Simulation summary

1. YFe₃ in R3̄m, rhombohedral: r²SCAN saturation magnetization 1.20 T, electron spin polarisation at ε_F -47 %; vs measured: saturation moment per atom 1.31 μB
2. triiron silicide(0001) in P6₃/mmc, hexagonal, t_film = 8.1 Å: rVV10 WF 4.98 eV
3. YNi3Co4O12 in Im-3: HSE06 magnitude of the largest Ni magnetic moment within atomic spheres 0.97 Bohr magnetons
4. AgInCr₄Se₈(110) in F4̄3m, cubic, terminated by Cr over 2 Se: r²SCAN calculated surface band gap 0.00 eV
5. LiZrAs in P4/nmm: r2SCAN+D4 E_f -1.02 eV per atom
6. WTe2 in Pmn21, at 300 K: r2SCAN+rVV10 third-order force as a percentage of the second-order force for classical thermal displacements 15, 4ph percentage of the scattering rate of heat-carrying modes 2, coherence contribution to lattice thermal conductivity in percent 0.00
7. Ga₅AlN₆ in Cmmm, orthorhombic: r²SCAN atomic volume 9.2 A^3/atom
8. CaIrO3-type alumina in Cmcm, orthorhombic, pressure: 3 GPa: HSE06+BSE refractive index at 589 nm including excitonic effects 1.845; vs measured: Al2O3 (sapphire, R-3c) at ambient pressure: refractive index 1.768 (single crystal, at 589.29 nm, 298 K)
9. chlorine in Cmce, orthorhombic, pressure: 1.5 GPa: vdW-DF-cx atomic volume 22.5 A^3/atom; vs measured: Cl (Cmce) at ambient pressure: volume 28.35 Å³/atom (100 K, diffraction)
10. KNiO in Fmmm, orthorhombic: r²SCAN bulk modulus 34 GPa
11. SnGe₂O₆ in C2/c, monoclinic, p-type transport: r2SCAN+SOC absolute Seebeck coefficient S(T = 300 K) at doping level N = 1e+18 cm⁻³ 675 μV/K, absolute Seebeck coefficient S(T = 300 K) at doping level N = 1e+19 cm⁻³ 477 μV/K, absolute Seebeck coefficient S(T = 300 K) at doping level N = 1e+20 cm⁻³ 282 μV/K, absolute Seebeck coefficient S(T = 300 K) at doping level N = 1e+21 cm⁻³ 114 μV/K
12. Mg2TeSe in P3m1, interstitial Se, in the growth that favours it most: r2SCAN+rVV10 with HSE06 band edges energy of defect formation with the Fermi level at the gap centre 2.15 eV